Q: What does r²SCAN give for SnPtSr2O6 [P21/c, No. 14]?
A: The highest phonon frequency ω_max is 731 cm^-1, the average phonon frequency is 312 cm^-1, the Debye temperature Θ_D based on the mean phonon frequency ⟨ω⟩ is 599 K, the maximum phonon gap is 96 cm^-1, the zero-point vibrational energy (ZPVE) is 58.1 meV/atom and the gravimetric heat capacity at constant volume (298 K) is 0.344 J/g·K.

Task: estimate the r2SCAN+rVV10 result for C24H18Cl2N2PdS2 [P-1].
Answer: hull distance 216 meV/atom, crystal binding energy relative to isolated atoms 5.14 eV/atom and crystallographic density D_x 1.78 g/cm3

Q: What does r²SCAN give for BiAgF5 [C2/c, No. 15]?
A: The abs(m_spin) on Ag (SOC) is 0.44 Bohr magnetons.

Q: What does r2SCAN+rVV10 give for InGaSeS2 [Cmc21] (at 300 K)?
A: The κ-weighted median phonon group velocity for transport along the most conductive direction is 1.7 km s⁻¹ and the median phonon lifetime (heat-carrying modes, κ_max direction) is 24 ps.

Task: estimate the r²SCAN result for PdAgBaF6 [P1, No. 1].
Answer: K/μ 2.96, longitudinal wave speed c_L 3.78 km s⁻¹, shear wave velocity 1.82 km s⁻¹, average sound velocity 2.05 km s⁻¹, T_D 252 K and minimum lattice thermal conductivity 0.70 W m-1 K-1

Task: estimate the PET-OMat-S+D3(BJ) (machine-learned potential) result for Ca4N2ClI [R-3m, No. 166].
Answer: E_form -1.63 eV/atom

Task: estimate the HSE06 result for the Al2Au8Mg(110) surface [C2/m, No. 12] (t_film = 7.7 Å).
Answer: E_vac − E_F 4.83 eV

Q: What does PET-OMat-S (machine-learned potential) give for Au2PtPdCa4P4 [Imm2, No. 44]?
A: The E_form is -0.98 eV/atom.

Task: estimate the SevenNet-0 (machine-learned potential) result for YRhH6 [R-3m].
Answer: average volume per atom 8.9 A^3/atom

Task: estimate the r2SCAN+rVV10 result for C12H24Cl2CuN4O18Sr2 [P-1].
Answer: energy offset ΔE to the next same-spin valence band 0.97 eV and energy distance to the opposite-spin VBM 0.28 eV

Task: estimate the r²SCAN result for Co4YBaP4 [P4/mmm, No. 123].
Answer: Ba 5d PDOS at E_F (states/eV/Ba atom) 0.36, Y 4d PDOS at E_F (states/eV/Y atom) 0.40, Co 3d PDOS at E_F (states/eV/Co atom) 0.59 and P 3p PDOS at E_F (states/eV/P atom) 0.23

Task: estimate the r²SCAN result for W4Ni2C [Fd-3m].
Answer: 1D u_rms(W) at 0 K 0.027 angstrom, 1D u_rms(Ni) at 0 K 0.037 angstrom and 1D u_rms(C) at 0 K 0.049 angstrom

Task: estimate the MACE-MPA-0 (machine-learned potential) result for CdCaO2 [Pnma, No. 62] (remark: without LO-TO splitting).
Answer: ω_max(Γ) 535 cm^-1

Task: estimate the r2SCAN+rVV10 result for Zr3Ga3Al [C2/m].
Answer: bulk modulus B_0 123 GPa

Task: estimate the r2SCAN with HSE06 band edges result for an As antisite on the Al site in ordered Ga0.25Al0.75As [P-43m, No. 215].
Answer: ZPL (h⁺ capture at q = 0) 1.07 eV, relaxation energy for hole capture in charge state 0 0.12 eV, free-to-bound emission peak (radiative hole capture, initial q = 0) 0.96 eV and emission linewidth at 300 K for hole capture by the 0 charge state 0.18 eV

Task: estimate the rMS-RPBEl result for NbPt2Al3 [P4/mmm].
Answer: E_form -0.80 eV/atom

Q: What does HSE06 give for zinc-blende BeS [F-43m] (temperature: 300)?
A: The κ_L along the highest-κ_L direction (BTE, HSE06, 300 K) is 168.79 W m-1 K-1, the average isotopically pure lattice thermal conductivity at 300 K (BTE, HSE06) is 183.67 W m-1 K-1, the four-phonon scattering fraction for heat-carrying phonons at 300 K (BTE, HSE06) is 5.4 %, the phonon mean free path at 50% cumulative lattice thermal conductivity at 300 K (BTE, HSE06) is 214.1 nm, the BTE-calculated a-axis lattice thermal conductivity κ_L at T = 300 K at the HSE06 level is 168.79 W m-1 K-1 and the phononic thermal conductivity κ_ph parallel to the crystallographic b axis at 300 K from the BTE at the HSE06 level is 168.79 W m-1 K-1.

Task: estimate the r²SCAN result for In3Ir2Ba [Cmcm, No. 63].
Answer: bulk modulus B_0 81 GPa

Q: What does r²SCAN give for Y3CSb [Cmmm, No. 65]?
A: The imaginary dielectric function ε_2 (interband only) at 3 eV is 11 and the imaginary dielectric function ε_2 (interband only) at 5 eV is 9.5.

Task: estimate the HSE06 result for MnBa2TeO6 [Fm-3m, No. 225] (under biaxial strain of +1.5% in the (001) plane) (remark: not the ground state).
Answer: average volume per atom 14.1 A^3/atom
Experiment gives unstrained MnBa2TeO6 (Fm-3m) a volume of 13.91 Å³/atom (diffraction).

Q: What does r²SCAN give for Cu6TiVSe8 [P-4m2]?
A: The modulus of rigidity is 20.4 GPa, the Young modulus is 51.3 GPa, the ν is 0.26, the crystallographic density D_x is 5.21 g/cm3, the bulk modulus B is 35.7 GPa and the universal elastic anisotropy index is 0.25.

Q: What does r²SCAN give for AgSiBO4 [I-4, No. 82]?
A: The highest longitudinal piezoelectric constant e is 0.12 C/m2, the maximum longitudinal piezoelectric strain coefficient is 1.0 pC/N, the max. shear d coefficient is 4.8 pC/N, the hydrostatic piezoelectric strain coefficient (magnitude) is 0.0 pC/N, the longitudinal g_max is 17.0 mV m/N and the (k_t²)_max is 0.1 %.

Q: What does HSE06 give for an I atom occupying a N site in a-Si–N (42.9 at.% Si and 57.1 at.% N) (arithmetic mean over sites) (remark: this method missed its lab check in oxides; a learned potential made the glass; only 3 of 6 sites gave a value)?
A: The vertical level position in the gap measured from E_V, charge change +2 to +1 is 2.92 eV, the unrelaxed charge transition level, energy below E_CBM, +2 → +1 in the +2 geometry is 1.25 eV, the vertical level position in the gap measured from E_V, charge change -1 to 0 is 1.08 eV and the unrelaxed charge transition level, energy below E_CBM, -1 → 0 in the -1 geometry is 3.20 eV.

Q: What does r²SCAN give for a self-trapped hole in BaMgTe2O7 [Ama2]?
A: The self-trapping energy E_ST is 0.63 eV, the height of the level above the top of the valence band is 2.02 eV, the distortion energy E_dist is 1.39 eV and the migration barrier is 0.25 eV.

Task: estimate the r²SCAN result for AlCsGeO4 [Imm2, No. 44].
Answer: Ge 4p electron count per atom (filled states) 1.0, occupied Ge 4p band centre relative to the VBM -3.95 eV, O 2p electron count per atom (filled states) 5.2 and occupied O 2p band centre relative to the VBM -1.91 eV

Task: estimate the HSE06 result for ScNa3F7 [Cm, No. 8].
Answer: magnitude of the largest F magnetic moment within atomic spheres 0.26 Bohr magnetons

Task: estimate the rVV10 result for I3BrCl4 [Pm, No. 6].
Answer: average volume per atom 35.5 A^3/atom

Task: estimate the r²SCAN result for CuAu-ordered Al0.5Ga0.5N (SL with (m, n) = (1, 1)).
Answer: calculated VBM–CBM gap 3.36 eV

Task: estimate the r2SCAN+rVV10 result for a cubic NaF(100)/hexagonal CdSe(11-20) stack.
Answer: work of separation W_sep 0.231 J m⁻², smallest cross-interface atomic separation 2.38 angstrom and interface dipole Δ -1.06 eV

Q: What does r2SCAN+rVV10 give for TiCuPS5 [P-1, No. 2]?
A: The calculated energy band gap of an isolated layer is 0.78 eV.

Task: estimate the r²SCAN result for VTi5C3 [Cmmm, No. 65].
Answer: fractional change in magnetic moment per fractional change in volume 12.6 and bulk modulus B 199 GPa

Q: What does HSE06 give for copper aluminium ditelluride [Pm, No. 6]?
A: The calculated minimum direct band gap is 1.56 eV, the calculated E_gap with SO coupling is 1.30 eV and the calculated smallest direct gap including spin–orbit coupling (SOC) is 1.35 eV.
Experimentally, CuAlTe2 (I-42d) has a band gap of 2.06 eV.